First-principles data

Calculations on hexagonal TmIrSn in P-62m with r²SCAN yield a unscreened plasma energy of free electrons of 3.72 eV, a least unscreened plasma energy over polarisations of 2.97 eV, a lowest plasmon of 15.95 eV, a sunlight absorbed by an opaque piece of 51 %, a daylight through a 10 nm film of 32 % and a width of hyperbolic range of 0.00 eV.

With r²SCAN, we obtain for orthorhombic Ca6PtAg in Amm2 a unscreened plasma energy of free electrons of 3.15 eV, a least unscreened plasma energy over polarisations of 2.86 eV, a lowest plasmon of 9.16 eV, a plasmonic quality −ε1/ε2 at 633 nm of 1.4, a sunlight absorbed by an opaque piece of 30 % and a daylight through a 10 nm film of 56 %.

Experiment gives GdCu2Ge2 (I4/mmm) a plasma energy of 3.36 eV (in the basal plane, 13 K, Drude-Lorentz fit of reflectivity). With r²SCAN, we obtain for tetragonal GdCu2Ge2 in I4/mmm a unscreened plasma energy of free electrons of 4.60 eV, a least unscreened plasma energy over polarisations of 4.36 eV, a lowest plasmon of 15.86 eV, a sunlight absorbed by an opaque piece of 45 %, a daylight through a 10 nm film of 28 % and a width of hyperbolic range of 0.00 eV.

Calculations on Cu3AuAl2 in C2/m with r²SCAN yield a unscreened plasma energy of free electrons of 6.44 eV, a least unscreened plasma energy over polarisations of 5.68 eV, a lowest plasmon of 16.47 eV, a plasmonic quality −ε1/ε2 at 633 nm of 0.61, a sunlight absorbed by an opaque piece of 29 % and a daylight through a 10 nm film of 24 %.

Calculations on V6WAl in Pm-3 with r²SCAN yield a unscreened plasma energy of free electrons of 2.68 eV, a lowest plasmon of 21.62 eV, a plasmonic quality −ε1/ε2 at 633 nm of 0.29, a sunlight absorbed by an opaque piece of 34 %, a daylight through a 10 nm film of 18 % and a mean interband ε2 from 800 to 2500 nm of 77.

Calculations on tetragonal La2Pd4ZnSi3 in P-4m2 with r²SCAN yield a unscreened plasma energy of free electrons of 4.06 eV, a least unscreened plasma energy over polarisations of 3.10 eV, a lowest plasmon of 13.85 eV, a plasmonic quality −ε1/ε2 at 633 nm of 0.15, a sunlight absorbed by an opaque piece of 40 % and a daylight through a 10 nm film of 35 %.

With r²SCAN, we obtain for Ca2Pt3AgZn4 in P-4m2 a unscreened plasma energy of free electrons of 4.62 eV, a lowest plasmon of 10.31 eV, a plasmonic quality −ε1/ε2 at 633 nm of 0.55, a sunlight absorbed by an opaque piece of 32 %, a daylight through a 10 nm film of 30 % and a width of hyperbolic range of 0.00 eV.

With r²SCAN, we obtain for tetragonal LaZnAl3 in I-4m2 a unscreened plasma energy of free electrons of 3.51 eV, a least unscreened plasma energy over polarisations of 3.17 eV, a lowest plasmon of 13.30 eV, a sunlight absorbed by an opaque piece of 38 %, a daylight through a 10 nm film of 16 % and a width of hyperbolic range of 0.00 eV.

With r²SCAN, we obtain for SrAu2Ge in Cmcm a unscreened plasma energy of free electrons of 3.56 eV, a least unscreened plasma energy over polarisations of 2.67 eV, a lowest plasmon of 12.41 eV, a sunlight absorbed by an opaque piece of 45 %, a daylight through a 10 nm film of 24 % and a width of hyperbolic range of 0.00 eV.

Calculations on YCu3P2 in C2/m with r²SCAN yield a unscreened plasma energy of free electrons of 2.48 eV, a least unscreened plasma energy over polarisations of 2.31 eV, a lowest plasmon of 16.80 eV, a sunlight absorbed by an opaque piece of 54 %, a daylight through a 10 nm film of 28 % and a width of hyperbolic range of 0.00 eV.

Calculations on tetragonal TiPt9In2 in P4/mmm with r²SCAN yield a unscreened plasma energy of free electrons of 3.48 eV, a least unscreened plasma energy over polarisations of 3.11 eV, a lowest plasmon of 23.81 eV, a sunlight absorbed by an opaque piece of 38 %, a daylight through a 10 nm film of 10 % and a width of hyperbolic range of 0.00 eV.

Calculations on orthorhombic ScPd2Al4 in Pnma with r²SCAN yield a unscreened plasma energy of free electrons of 4.29 eV, a least unscreened plasma energy over polarisations of 2.24 eV, a lowest plasmon of 16.15 eV, a plasmonic quality −ε1/ε2 at 633 nm of 0.16, a sunlight absorbed by an opaque piece of 39 % and a daylight through a 10 nm film of 28 %.

With r²SCAN, we obtain for trigonal Sr2AuIn6 in P-3m1 a unscreened plasma energy of free electrons of 4.94 eV, a least unscreened plasma energy over polarisations of 4.50 eV, a lowest plasmon of 10.95 eV, a plasmonic quality −ε1/ε2 at 633 nm of 0.74, a sunlight absorbed by an opaque piece of 29 % and a daylight through a 10 nm film of 28 %.

With r²SCAN, we obtain for Nb7Ga3 in C2/m a unscreened plasma energy of free electrons of 2.90 eV, a least unscreened plasma energy over polarisations of 2.65 eV, a lowest plasmon of 19.79 eV, a sunlight absorbed by an opaque piece of 39 %, a daylight through a 10 nm film of 16 % and a width of hyperbolic range of 0.00 eV.

With r²SCAN, we obtain for tetragonal Mg2Cu in I4/mcm a unscreened plasma energy of free electrons of 7.14 eV, a least unscreened plasma energy over polarisations of 6.81 eV, a lowest plasmon of 10.90 eV, a plasmonic quality −ε1/ε2 at 633 nm of 2.6, a sunlight absorbed by an opaque piece of 15 % and a daylight through a 10 nm film of 29 %.

With r²SCAN, we obtain for tetragonal TiNb2Au in P4mm a unscreened plasma energy of free electrons of 4.41 eV, a least unscreened plasma energy over polarisations of 4.11 eV, a lowest plasmon of 12.51 eV, a plasmonic quality −ε1/ε2 at 633 nm of 0.20, a sunlight absorbed by an opaque piece of 36 % and a daylight through a 10 nm film of 20 %.

Calculations on tetragonal NdAu2Si2 in I4/mmm with r²SCAN yield a unscreened plasma energy of free electrons of 5.18 eV, a lowest plasmon of 15.15 eV, a sunlight absorbed by an opaque piece of 45 %, a daylight through a 10 nm film of 25 %, a width of hyperbolic range of 0.00 eV and a mean interband ε2 from 800 to 2500 nm of 22.

With r²SCAN, we obtain for hexagonal Zr2CrB6 in P6/mmm a unscreened plasma energy of free electrons of 3.30 eV, a lowest plasmon of 21.26 eV, a sunlight absorbed by an opaque piece of 47 %, a daylight through a 10 nm film of 26 %, a width of hyperbolic range of 0.00 eV and a mean interband ε2 from 800 to 2500 nm of 35.

Calculations on orthorhombic Ti6Co2Pt in Immm with r²SCAN yield a unscreened plasma energy of free electrons of 1.72 eV, a least unscreened plasma energy over polarisations of 1.26 eV, a lowest plasmon of 14.64 eV, a sunlight absorbed by an opaque piece of 41 %, a daylight through a 10 nm film of 17 % and a width of hyperbolic range of 0.00 eV.

Calculations on rhombohedral LaMg2Ni9 in R-3m with r²SCAN yield a unscreened plasma energy of free electrons of 3.10 eV, a least unscreened plasma energy over polarisations of 2.75 eV, a lowest plasmon of 11.54 eV, a plasmonic quality −ε1/ε2 at 633 nm of 0.34, a sunlight absorbed by an opaque piece of 35 % and a daylight through a 10 nm film of 21 %.

Calculations on cubic Ce6Mg23Si in Fm-3m with r²SCAN yield a unscreened plasma energy of free electrons of 1.99 eV, a lowest plasmon of 11.15 eV, a plasmonic quality −ε1/ε2 at 633 nm of 0.41, a sunlight absorbed by an opaque piece of 34 %, a daylight through a 10 nm film of 25 % and a mean interband ε2 from 800 to 2500 nm of 55.

Calculations on orthorhombic Zn2GaAl5 in Cmcm with r²SCAN yield a unscreened plasma energy of free electrons of 7.53 eV, a least unscreened plasma energy over polarisations of 6.78 eV, a lowest plasmon of 14.61 eV, a plasmonic quality −ε1/ε2 at 633 nm of 0.77, a sunlight absorbed by an opaque piece of 16 % and a daylight through a 10 nm film of 8 %.

Calculations on AgGaAl in C2/m with r²SCAN yield a unscreened plasma energy of free electrons of 6.94 eV, a least unscreened plasma energy over polarisations of 5.95 eV, a lowest plasmon of 13.15 eV, a plasmonic quality −ε1/ε2 at 633 nm of 0.57, a sunlight absorbed by an opaque piece of 24 % and a daylight through a 10 nm film of 11 %.

Calculations on monoclinic LaAuSn2 in P21/m with r²SCAN yield a unscreened plasma energy of free electrons of 2.49 eV, a least unscreened plasma energy over polarisations of 1.36 eV, a lowest plasmon of 12.71 eV, a sunlight absorbed by an opaque piece of 42 %, a daylight through a 10 nm film of 19 % and a width of hyperbolic range of 0.00 eV.

With r²SCAN, we obtain for Y5AuAl4 in P4/mmm a unscreened plasma energy of free electrons of 3.21 eV, a least unscreened plasma energy over polarisations of 2.11 eV, a lowest plasmon of 13.21 eV, a plasmonic quality −ε1/ε2 at 633 nm of 0.10, a sunlight absorbed by an opaque piece of 42 % and a daylight through a 10 nm film of 20 %.

Calculations on tetragonal LaY2Pd9 in P4/mmm with r²SCAN yield a unscreened plasma energy of free electrons of 4.15 eV, a least unscreened plasma energy over polarisations of 3.72 eV, a lowest plasmon of 1.02 eV, a width of clear window above plasmon of 0.00 eV, a sunlight absorbed by an opaque piece of 52 % and a daylight through a 10 nm film of 21 %.

Calculations on orthorhombic Ca3Pd7P2 in Cmmm with r²SCAN yield a unscreened plasma energy of free electrons of 3.64 eV, a least unscreened plasma energy over polarisations of 3.52 eV, a lowest plasmon of 10.79 eV, a plasmonic quality −ε1/ε2 at 633 nm of 0.17, a sunlight absorbed by an opaque piece of 41 % and a daylight through a 10 nm film of 30 %.

With r2SCAN+rVV10, we obtain for La4P3Cl in Cmmm a unscreened plasma energy of free electrons of 3.75 eV, a least unscreened plasma energy over polarisations of 3.43 eV, a lowest plasmon of 1.43 eV, a width of clear window above plasmon of 0.03 eV, a sunlight absorbed by an opaque piece of 61 % and a daylight through a 10 nm film of 62 %.

With r²SCAN, we obtain for tetragonal SrMg2Ag4 in I4/mmm a unscreened plasma energy of free electrons of 5.43 eV, a least unscreened plasma energy over polarisations of 5.34 eV, a lowest plasmon of 7.77 eV, a plasmonic quality −ε1/ε2 at 633 nm of 1.8, a sunlight absorbed by an opaque piece of 23 % and a daylight through a 10 nm film of 38 %.

Calculations on cubic MgZrRuIr in F-43m with r²SCAN yield a unscreened plasma energy of free electrons of 5.61 eV, a lowest plasmon of 13.07 eV, a plasmonic quality −ε1/ε2 at 633 nm of 0.38, a sunlight absorbed by an opaque piece of 43 %, a daylight through a 10 nm film of 38 % and a mean interband ε2 from 800 to 2500 nm of 27.

With r²SCAN, we obtain for ScCu2Zn9 in P6/mmm a unscreened plasma energy of free electrons of 5.71 eV, a least unscreened plasma energy over polarisations of 5.14 eV, a lowest plasmon of 12.21 eV, a plasmonic quality −ε1/ε2 at 633 nm of 0.40, a sunlight absorbed by an opaque piece of 30 % and a daylight through a 10 nm film of 16 %.

Calculations on orthorhombic Sr3In3Sn2 in Cmcm with r²SCAN yield a unscreened plasma energy of free electrons of 2.37 eV, a least unscreened plasma energy over polarisations of 1.26 eV, a lowest plasmon of 11.06 eV, a sunlight absorbed by an opaque piece of 45 %, a daylight through a 10 nm film of 18 % and a width of hyperbolic range of 0.00 eV.